Computed values

vdW-DF-cx gives the (010) face of orthorhombic AlNbRu$_{3}$Ti (space group Amm2) (thickness t = 6.4 Å) an average DOS within approximately ±0.2 eV of the Fermi level of 0.671 states/eV per atom.
vdW-DF3-opt1 gives orthorhombic BiSc$_{4}$Se$_{3}$ (space group Pmmm) an average DOS within approximately ±0.2 eV of the Fermi level of 0.597 states/eV per atom.
PBEsol predicts that the (001) face of orthorhombic Mn$_{6}$MoTi$_{5}$ (space group Immm) (thickness t = 12.5 Å) has an average DOS within approximately ±0.2 eV of the Fermi level of 1.058 states/eV per atom, a spin polarisation of the electronic states near the Fermi level of -20.83 % and a maximum spin magnetic moment on a single atom of 1.669 μ_B.
vdW-DF-cx predicts that tetragonal ordered IrGa$_{0.5}$Al$_{0.5}$ (space group P4/mmm) has an average DOS within approximately ±0.2 eV of the Fermi level of 0.408 states/eV per atom and an average Fermi velocity of 3.390 10⁵ m/s.
PBEsol predicts that the (11-20) surface of TaRuGe (space group P-6m2) (6.4 Å film) has an average DOS within approximately ±0.2 eV of the Fermi level of 0.903 states/eV per atom.
LDA gives monoclinic Fe$_{2}$Ir$_{5}$Ni$_{2}$ (space group C2/m) (remark: not the ground state) an average DOS within approximately ±0.2 eV of the Fermi level of 1.397 states/eV per atom, a spin polarisation of the electronic states near the Fermi level of 7.87 % and a maximum spin magnetic moment on a single atom of 2.292 μ_B.
PBEsol predicts that cubic ordered Ta$_{0.5}$Nb$_{0.5}$W$_{0.5}$Mo$_{0.5}$ (space group F$\bar{4}$3m) (+0.75% [001] uniaxial strain) has an average DOS within approximately ±0.2 eV of the Fermi level of 0.615 states/eV per atom, an average Fermi velocity of 7.685 10⁵ m/s, an elastic strain energy of 0.672 meV per atom and a uniaxial stress (tension positive) of 1.983 GPa.
LDA gives hexagonal InPd$_{3}$Sn$_{2}$ (space group P$\bar{6}$m2) (external pressure of 1 GPa) an average DOS within approximately ±0.2 eV of the Fermi level of 0.488 states/eV per atom.
optB88-vdW gives PtPd5As (space group P4/mmm) an average DOS within approximately ±0.2 eV of the Fermi level of 0.681 states/eV per atom.
PBEsol predicts that cubic ordered InAs$_{0.25}$P$_{0.75}$ (space group Pm$\bar{3}$m) (+2% [110] uniaxial strain) has an average DOS within approximately ±0.2 eV of the Fermi level of 0.565 states/eV per atom, an elastic strain energy of 1.855 meV per atom and a uniaxial stress (tension positive) of 1.461 GPa.
r2SCAN gives L12-ordered CrPt$_{3}$ ((001) biaxial strain, ε = -0.75%) an average DOS within approximately ±0.2 eV of the Fermi level of 1.230 states/eV per atom, a spin polarisation of the electronic states near the Fermi level of 50.77 %, a maximum spin magnetic moment on a single atom of 3.158 μ_B, an elastic strain energy of 1.632 meV per atom and a mean in-plane normal stress in the tension-positive convention of -2.503 GPa. As measured, unstrained CrPt3 (Pm-3m) has an ordered moment of 2.88 μB (for Cr, polarized neutron diffraction).
PBEsol gives tetragonal NiRuSc$_{2}$ (space group P4/mmm) an average DOS within approximately ±0.2 eV of the Fermi level of 0.413 states/eV per atom, a VRH shear modulus G of 63.63 GPa, an E$_{Hill}$ of 165.1 GPa, an elastic stiffness c11 of 247.0 GPa, an elastic stiffness c12 of 88.09 GPa and an elastic stiffness c13 of 81.07 GPa.